HSE06 gives RuSbAs [P21/c] a calculated lowest direct band-gap energy E_dir of 1.111 eV.
DD-PBE0 predicts that the cadmium zinc telluride CdZn5Te6 [P3m1] has a calculated lowest direct band-gap energy E_dir of 1.754 eV.
r²SCAN+D3(BJ) gives H2InCl5 [P1] a calculated lowest direct band-gap energy E_dir of 3.986 eV.
HSE06 gives GaAl2B2N5 [Imm2] a calculated lowest direct band-gap energy E_dir of 4.112 eV.
PBE0 gives Al2S2Te [I41md] (fixed Ga2S2Te cell) a calculated lowest direct band-gap energy E_dir of 4.393 eV.
HLE16 gives the barium lead titanium oxide BaPbTi2O6 [Pmm2] a calculated lowest direct band-gap energy E_dir of 2.261 eV.
As measured, Bi0.5Na0.5TiO3 (rhombohedral perovskite, R3c) has a band gap of 3.3 eV. CAM-B3LYP+SOC predicts that NaBiTi2O6 [P4mm] has a calculated lowest direct band-gap energy E_dir of 6.976 eV.
DD-PBE0 predicts that GaBN2 [P3m1] has a calculated lowest direct band-gap energy E_dir of 4.922 eV.